Crystal  Space group  Functional  Remark  Result  experiment
La2Pt2Zn  P4/mbm  r2SCAN  -  electronic DOS at the Fermi energy 0.66 per eV per atom  -
FeRh2Sn  I4/mmm  LDA  not the ground state  total magnetic moment per atom 0.00 μ_B/atom  saturation moment per atom = 0.925 μB
GaIr2Sc3  P4/mmm  PET-OMAD-S (machine-learned potential)  -  lowest Γ-point phonon frequency excluding acoustic modes (imaginary reported as negative) 85.41 1/cm  -
Au3BaMg2  Cmcm  r2SCAN  -  volume 24.0 A^3/atom  -